DFT results

Formula	Symmetry	System	Functional	Remark	Result	experimental value
NbW3	#123	-	PBEsol	-	density of states within about 0.2 eV of the Fermi level 0.379 states/eV per atom; mean Fermi velocity 8.031 10⁵ m/s; shear modulus (Hill average) 129.9 GPa; Young's modulus (Hill average) 338.9 GPa; elastic constant C11 457.1 GPa; elastic constant C12 223.3 GPa	-
ZnMoN2	#156	-	PBEsol	-	energy of formation 0.02 eV per atom	-
ScPdAs	#62	-	r²SCAN	-	electrons per atom (filled shells, As 4p) 4.0; band centre from the Fermi level (filled shells, As 4p) -4.18 eV	-
BaSrZnGa	#160	-	r2SCAN+rVV10	-	absorption of a small sphere in water (400 to 700 nm) 39 μm²/μm³; absorption of a small sphere in water (700 to 1350 nm) 6.7 μm²/μm³	-
Ir8Pt	#139	(100) surface, 12.2 Å film	HSE06	-	density of states within about 0.2 eV of the Fermi level 0.753 states/eV per atom	-
Ca2AgWO6	#1	-	r2SCAN shifted to the HSE06 gap	-	refractive index at 589 nm (at 35° from a) 1.38; refractive index at 589 nm (at 32° from b) 2.12; refractive index at 589 nm (at 33° from c) 2.39	-
dolomite CaMg(CO3)2	R-3	-	revTPSS	-	elastic constant C33 106 GPa; elastic constant C44 39.8 GPa; elastic constant C66 65.6 GPa	C33 115 GPa (Brillouin scattering), C44 39.8 GPa (dolomite)
Ni5SiAs	P4/mmm	+1% uniaxial strain along [001], other dimensions held	PBEsol	-	lowest optical phonon at the zone centre (negative if imaginary) 145.8 cm⁻¹	-
MgGeP2	#38	-	PET-OMat-S (machine-learned potential)	-	energy of formation -0.21 eV per atom	-
SrNpHfO6	#163	-	r2SCAN+U	-	site moments (Np) 1.05 μB; site moments (O) -0.05 μB	-
InYTe2	#160	-	PBEsol	-	energy of formation -0.94 eV per atom	-
SnO2(100)/CaSb2O6(11-20) junction	-	-	r2SCAN+rVV10	-	work of separation 1.63 J/m²; shortest distance across 1.92 Å; interface dipole -0.07 eV	-
Sr2CaRuO6	Fm-3m	-	r²SCAN	-	mean field temperature 239 K; Curie Weiss temperature 239 K; magnon bandwidth 113 meV	-
Rb5OIBr2	#71	-	r2SCAN + SOC	-	valence spin splitting 0.00 meV; valence spin splitting coefficient α 0.00 eV Å; conduction spin splitting 0.00 meV; conduction spin splitting coefficient α 0.00 eV Å	-
film of Hf3Ti on a-ZrO2	-	-	r²SCAN	a learned potential made the glass; this method failed a lab check: effective work function on HfO₂	effective work function 3.742 eV	-
Ba2MnO3	C2/c	-	r2SCAN+U	-	theoretical band gap 2.74 eV	-
CaYAgSe2S	#63	-	r²SCAN	-	theoretical band gap 1.76 eV	-
CuInZrS3	#11	-	r²SCAN	-	shear modulus 16.3 GPa; Young's modulus 43.2 GPa; Poisson ratio 0.32; density 4.59 g/cm³; hydrostatic bulk modulus 36.7 GPa; universal anisotropy index 6.2	-
YBi3Ti3O12	#7	-	r2SCAN shifted to the HSE06 gap	-	refractive index at 589 nm (perpendicular to the ab plane) 2.34; refractive index at 589 nm (along a) 2.37; refractive index at 589 nm (along b) 2.39	-
ZnGa2SiAs4	#121	zinc vacancy defect, in the growth that favours it most	r2SCAN with HSE06 band edges	further charges may be stable	formation energy with Fermi level at valence band top (charge +2) 2.64 eV; formation energy with Fermi level at valence band top (charge 0) 2.59 eV; formation energy with Fermi level at valence band top (charge -1) 2.61 eV; formation energy with Fermi level at valence band top (charge -2) 2.70 eV	-
YPd2Sn	#11	-	r²SCAN	-	states at the Fermi level per eV per atom of its element (Y 4d) 0.52; states at the Fermi level per eV per atom of its element (Pd 4d) 0.23; states at the Fermi level per eV per atom of its element (Sn 5s) 0.033; states at the Fermi level per eV per atom of its element (Sn 5p) 0.47	-
SnV6O12	#148	-	r²SCAN	-	energy of formation -2.48 eV per atom	-
BaAu2ZnAl	I-4m2	-	r²SCAN	-	energy of formation -0.60 eV per atom	-
C14H18BrNOS	#4	-	r2SCAN+rVV10	-	energy above hull 180 meV/atom; cohesive energy 4.62 eV/atom; density 1.53 g/cm³	-